Computed values

With SevenNet-l3i5+D3(BJ) (machine-learned potential), we obtain for As$_{2}$BiCd$_{2}$SbSn$_{2}$ (#5) (under 0.5 GPa pressure) an atomic volume of 31.1 Å³ per atom.
Calculations on Ca3STe2 (P63/mmc) with GGA-PBEsol yield an atomic volume of 28.3 Å³ per atom.
Calculations on CoO$_{4}$Sn (#166) with r2SCAN+U+rVV10 yield an atomic volume of 11.5 Å³ per atom.
Calculations on Cs$_{2}$LiSb (#216) with MACE-MPA-0+D3(BJ) (machine-learned potential) yield an atomic volume of 37.3 Å³ per atom.
Calculations on Sc$_{6}$Se$_{3}$Si$_{2}$Te (#5) with GGA-PBEsol (remark: doubtful: it relaxed to a cell whose proportions differ from the given one's by over 8%) yield an atomic volume of 20.5 Å³ per atom.
With r2SCAN+U, we obtain for CeMnO$_{8}$P$_{2}$ (#164) an atomic volume of 12.9 Å³ per atom.
With r²SCAN, we obtain for In$_{6}$Pd$_{4}$Sr (#187) an atomic volume of 21.2 Å³ per atom.
Calculations on RbYS2 (P63/mmc) (+1.5% biaxial strain in the (10-10) plane) with r2SCAN50+SOC yield an atomic volume of 27.6 Å³ per atom. Experiment gives unstrained RbYS2 (R-3m) a volume of 26.95 Å³/atom (302 K, diffraction).
With GGA-PBEsol, we obtain for Mo$_{3}$S$_{2}$Se$_{2}$ (#12) an atomic volume of 16.9 Å³ per atom.
Calculations on Hf2MoN3 (Immm) with HSE yield an atomic volume of 11.1 Å³ per atom.
Calculations on KHg2SnBr8 (P-1) with r2SCAN+rVV10 yield an atomic volume of 33.0 Å³ per atom.
Calculations on Ni12Ge3Sb (P4/mmm) with r²SCAN yield an atomic volume of 11.4 Å³ per atom.
With r²SCAN, we obtain for Al$_{8}$AsN$_{2}$P$_{4}$Sb (#38) (ε_[001] = -2.25%, uniaxial) an atomic volume of 18.4 Å³ per atom.
With r²SCAN, we obtain for Nb$_{3}$Ni$_{2}$Si (#63) an atomic volume of 14.8 Å³ per atom.
Calculations on Ag4BiP10 (R3m) with r²SCAN yield an atomic volume of 20.9 Å³ per atom.
Calculations on AlMg$_{30}$O$_{32}$V (#123) with r2SCAN+U yield an atomic volume of 9.4 Å³ per atom.
With r²SCAN, we obtain for Ir$_{3}$Zn (#44) an atomic volume of 14.0 Å³ per atom.
With r²SCAN, we obtain for cubic CaO$_{3}$Ti (#221) an atomic volume of 11.5 Å³ per atom. Experiment gives CaO3Ti (Pnma) a volume of 11.18 Å³/atom (diffraction).
Calculations on Pt$_{3}$ReSi$_{4}$Y$_{2}$ (#115) with r²SCAN yield an atomic volume of 17.1 Å³ per atom.
With r2SCAN+U+rVV10, we obtain for MgMnSiO4 (Pnma) an atomic volume of 11.0 Å³ per atom.
Calculations on Nb3In (P4/mmm) with r²SCAN yield an atomic volume of 18.6 Å³ per atom. As measured, Nb3In (Pm-3n) has a volume of 18.64 Å³/atom (diffraction).
With r²SCAN, we obtain for Au$_{3}$In$_{2}$Ni$_{4}$ (#12) (biaxially strained by -1% in the (001) plane) an atomic volume of 14.7 Å³ per atom.
Calculations on La$_{2}$S$_{5}$Zr (#62) with r2SCAN0 yield an atomic volume of 22.1 Å³ per atom. When it is measured, the volume is 21.71 Å³/atom (100 K, diffraction).
With PBEsol+D3, we obtain for O$_{2}$S$_{3}$Sb$_{2}$Sr$_{2}$ (#12) (biaxially strained by +1.2% in the (001) plane) an atomic volume of 21.2 Å³ per atom.